Computed values

When Heusler TiCo2Ga is calculated with PBEsol+DMFT, the electronic heat capacity coefficient γ is 20.168 mJ/(mol K²).
When Ba3Ti2O6 [#139] is calculated with PBEsol+DMFT, the electronic heat capacity coefficient γ is 14.98 mJ/(mol K²).
When Mo2B3 [#63] is calculated with PBEsol+DMFT, the electronic heat capacity coefficient γ is 5.405 mJ/(mol K²).
We ran PBEsol+DMFT on Nb2Al3 [Fdd2] and found that its electronic heat capacity coefficient γ is 7.650 mJ/(mol K²).
We ran PBEsol+DMFT on NbCr3C4 [#221] (-3% biaxial strain in the (001) plane, other dimensions held) and found that its electronic heat capacity coefficient γ is 27.552 mJ/(mol K²).
We ran PBEsol+DMFT on TiRuAl [Cmcm] and found that its electronic heat capacity coefficient γ is 4.461 mJ/(mol K²).
We ran PBEsol+DMFT on TiAsSe4 [#10] and found that its electronic heat capacity coefficient γ is 6.504 mJ/(mol K²).
We ran PBEsol+DMFT on AlCo3 [#221] and found that its electronic heat capacity coefficient γ is 41.72 mJ/(mol K²).
When Nb2AlN [P63/mmc] is calculated with PBEsol+DMFT, the electronic heat capacity coefficient γ is 2.928 mJ/(mol K²).
We ran PBEsol+DMFT on Ba2CuO3 [#71] (+3.6% biaxial strain in the (001) plane) and found that its electronic heat capacity coefficient γ is 1.896 mJ/(mol K²).
We ran PBEsol+DMFT on Hf3Zr3CoBi2 [#189] and found that its electronic heat capacity coefficient γ is 16.722 mJ/(mol K²).
We ran PBEsol+DMFT on NiAu4 [I4/m] and found that its electronic heat capacity coefficient γ is 10.145 mJ/(mol K²).
We ran PBEsol+DMFT on CrMn2Ni [#225] (+1.2% biaxial strain in the (001) plane) and found that its electronic heat capacity coefficient γ is 60.12 mJ/(mol K²).
We ran PBEsol+DMFT on BaNb5O8 [#83] and found that its electronic heat capacity coefficient γ is 5.10 mJ/(mol K²).
We ran PBEsol+DMFT on TaTiMoS6 [#156] and found that its electronic heat capacity coefficient γ is 5.877 mJ/(mol K²).
We ran PBEsol+DMFT on NaLaNiCuAs2 [#187] and found that its electronic heat capacity coefficient γ is 5.412 mJ/(mol K²).
We ran PBEsol+DMFT on Co2RuPdCu3 [Fmm2] and found that its electronic heat capacity coefficient γ is 72.66 mJ/(mol K²).
When ZrNi2P2 [#164] is calculated with PBEsol+DMFT, the electronic heat capacity coefficient γ is 12.625 mJ/(mol K²).
When C49 TiSi2 [Cmcm] (+2% biaxial strain in the (100) plane, other dimensions held) is calculated with PBEsol+DMFT, the electronic heat capacity coefficient γ is 1.899 mJ/(mol K²). When TiSi2 (Fddd) is measured, the Sommerfeld coefficient is 3.36 mJ/(mol K²) (from 1.6 to 22 K, from the heat capacity, on a single crystal).
When TaRh [#221] is calculated with PBEsol+DMFT, the electronic heat capacity coefficient γ is 6.754 mJ/(mol K²).
We ran PBEsol+DMFT on WMoRhAg [#47] and found that its electronic heat capacity coefficient γ is 10.800 mJ/(mol K²).
We ran PBEsol+DMFT on Ti2InO [#194] and found that its electronic heat capacity coefficient γ is 9.668 mJ/(mol K²).
When the (11-20) surface of IrCo [P-6m2] (4.0 Å film) is calculated with PBEsol+DMFT, the electronic heat capacity coefficient γ is 50.36 mJ/(mol K²).
We ran PBEsol+DMFT on NbVFe [Pmmn] (2 + 2 superlattice) and found that its electronic heat capacity coefficient γ is 6.090 mJ/(mol K²).